Simulation summary

rev-vdW-DF2 gives a nanosheet of WMoS2Se2 [C2/m] (2L) a theoretical min. direct gap of 1.603 eV. As measured, WMoS2Se2 (alloy, P63/mmc) has an optical gap of 1.74 eV (nanostructure, UV-Vis absorbance). HSE06+D3 gives C6Br4O6Ru2 [C2/m] (under +1.2% shear between [100] and [010]) a theoretical min. direct gap of 3.589 eV, a ΔE vs. the undeformed cell of 0.031 meV per atom and a τ of 0.055 GPa. DFT-r2SCAN predicts that a (100)-oriented surface of rubidium potassium technetium oxide Rb2KTcO4 [I-4] (film thickness 6.3 Å) has a theoretical min. direct gap of 0.829 eV. GW (G0W0@PBEsol) gives the lanthanum lead tin oxide La2PbSnO6 [R-3] a theoretical min. direct gap of 3.908 eV. DFT-HSE06 predicts that the copper gallium aluminum oxide Cu2GaAlO4 [P-3m1] (at 12 GPa) has a theoretical min. direct gap of 3.815 eV. DFT-PBEsol predicts that Mg4ZnSeTe4 [R3m] has a theoretical min. direct gap of 1.482 eV. DFT-HSE06 predicts that a (100)-oriented surface of strontium titanium oxide SrTiO3 [P2_1/m] (film thickness 16.1 Å) has a theoretical min. direct gap of 5.082 eV. As measured, bulk SrTiO3 (Pm-3m) has a smallest direct gap of 3.85 eV (spectroscopic ellipsometry at room temperature). HSE06+D3(BJ) predicts that C24H16 [P2_1] (at 2 GPa) has a theoretical min. direct gap of 1.323 eV and a harmonic average of the effective mass of holes over crystal directions of 2.059 m_e. As measured, C24H16 (P21) has an optical gap of 2.21 eV (film, UV-vis absorption onset).